Calculated properties

Calculations on Na6Al2As3P [Cm] with DSH yield a calculated band gap of 2.16 eV.
In experiments on LaWN3 (R3c), the band gap is 1.2 eV (powder). With G0W0 with spin-orbit coupling, we obtain for perovskite lanthanum tungsten nitride a calculated band gap of 1.80 eV.